First-principles data

AgMgSb in F-43m, No. 216, at 6 GPa; PET-OMAD-S (machine-learned potential); average volume per atom: 20.8 Å³/atom [measured: AgMgSb (I-4c2) at ambient pressure: volume 22.27 Å³/atom (diffraction)]
LiBaPO4 in P31c; DFT-HSE06; theoretical smallest valence-to-conduction band separation at the same k-point: 6.37 eV
MoTa in P4/nmm, No. 129; DFT-r2SCAN; density of electronic states g(E) within roughly 0.2 eV on either side of the Fermi level: 0.580 states/eV per atom; average vF: 7.288 10⁵ m/s
CoF₃ in C2/c, No. 15, transition: Néel; r2SCAN fit to orders; Weiss temperature θ from a fit to spin-configuration energies: -689 K; magnon bandwidth W from a fit to the energies of magnetic configurations: 83 meV; spin-wave velocity vsw from exchange constants fitted to different magnetic orders: 26.6 km/s
Bi₂PbMg₂ in P-3m1, No. 164; r2SCAN+rVV10; electron effective mass: 0.10 m_0
rock-salt HfC; DFT-PBEsol; density of electronic states g(E) within roughly 0.4 eV on either side of the Fermi level: 0.152 states/eV per atom; direction-averaged Drude plasma frequency: 3.549 eV; directionally averaged resistivity–mean free path product: 27.07 10⁻¹⁶ Ω m²
Al in Fm-3m, No. 225; rSCAN; density of electronic states g(E) within roughly 0.2 eV on either side of the Fermi level: 0.358 states/eV per atom; average vF: 15.38 10⁵ m/s
BaO₂ in Pnma, No. 62; DFT-PBEsol; E − E(I4/mmm): 14.53 meV atom⁻¹
Hg₂SiGeN₄ in P3m1, No. 156, 2/2 SL; MACE-MPA-0 (machine-learned potential); formation energy from the elements: 0.38 eV/atom
SbO(AsO4) in P212121; an independent-particle absorption spectrum (r2SCAN+rVV10, shifted to HSE06's gap); ion-clamped dielectric constant within the independent-particle approximation (IPA): 3.08; Δn(ω→0) in the IPA: 0.022; zero-frequency IPA refractive index n(0): 1.76; constringence: 41.2; polarization anisotropy of the absorption onset: 0.16 eV; theoretical absorption onset relative to the band gap: 0.58 eV
NpCuBaS₃ in Cmcm, No. 63; DFT-r2SCAN; maximum local magnetic moment: 3.63 μB; μ0M: 0.32 T
HfSnS2Se2 in Pm, -1% uniaxial strain along [001]; PBE+D3(BJ); strain energy per atom: 0.742 meV atom⁻¹; tension-positive uniaxial stress: -0.961 GPa
NaYO2 in R-3m, Na vacancy; the study of a defect (r2SCAN, against HSE06's band edges, with one trapped carrier's self-interaction removed); energy of formation of the defect with the Fermi energy at the gap centre, in the growth limit that favours it: 0.55 eV
CaMnCo4 in Cmmm; DFT-r2SCAN; average volume per atom: 14.9 Å³/atom
GeTeS in I212121; DFT-r2SCAN; ion-clamped dielectric constant (r²SCAN): 7.73
AuLi₂PS₄ in I-4, No. 82; DFT-r2SCAN; magnetic moment per atom: 0.00 μ_B/atom
KF in Fm-3m, +1.5% biaxial strain in the (001) plane; DFT-PBEsol; density: 2.518 g/cm^3; avg. NN distance rNN: 2.639 Å; min. F–1NN distance: 2.639 Å; maximum distance from F to its first-shell neighbors: 2.695 Å; ε⊥ (normal to the (001) plane): -0.606 % [measured: unstrained KF (carobbiite, Fm-3m): density 2.48 g/cm³]
ZnSiN₂ in R-3m, No. 166; DFT (LDA); electron effective mass: 0.43 m_0
hexagonal close-packed Mg; DFT-r2SCAN; Debye temperature ΘD from the average sound velocity: 415.6 K [measured: Debye temperature 396 K (calorimetric, low-temperature specific heat)]
Nb₃Te₄ in P6₃/m, No. 176, (0001) surface plane, slab thickness = 9.1 Å; DFT-PBE; work function φ: 4.44 eV
ordered Mg₀.₅Zn₀.₅O in I4₁/amd, No. 141; DFT-r2SCAN; average volume per atom: 9.5 Å³/atom
FeCsSe₂ in Immm, No. 71; DFT-PBE; average volume per atom: 33.4 Å³/atom
CoFe₂Si in P4/mmm, No. 123; revPBE; density of electronic states g(E) within roughly 0.2 eV on either side of the Fermi level: 0.807 states/eV per atom; average vF: 2.031 10⁵ m/s; spin polarization near the Fermi level: -54.71 %; largest local magnetic moment (spin contribution): 2.200 μB
half-Heusler SnPtTh; mBJ; theoretical difference between the lowest direct gap and the fundamental band gap in mBJ: 0.00 eV
Hf₂O in P-3m1, No. 164; DFT-HSE06; average volume per atom: 15.3 Å³/atom
PdTeS in P-1, No. 2; r2SCAN+rVV10; formation energy from the elements: -0.25 eV/atom
ZB InP, uniaxial strain ∥ [111]: +2.4%, transverse dimensions constant; Vashishta (force field); strain energy per atom: 5.391 meV atom⁻¹; tension-positive uniaxial stress: 2.808 GPa
HfRaSeS₂ in Ima2, No. 46; r2SCAN+rVV10; average volume per atom: 26.1 Å³/atom
BaH₂SeI₂ in Pnma, No. 62; DFT-r2SCAN; average volume per atom: 30.1 Å³/atom
ordered In₀.₅Ga₀.₅S in P-6m2, No. 187; PBE+D3(BJ); lowest optical phonon frequency at Γ (imaginary shown as negative): 27.24 cm⁻¹
LiPdGa2 in Fm-3m; PET-OMAD-S (machine-learned potential); elastic constant C11: 93.11 GPa; elastic constant C12: 92.98 GPa; elastic constant C44: 63.86 GPa
InGa2AlAs4 in P-4m2; PET-OMAD-S (machine-learned potential); average volume per atom: 24.1 Å³/atom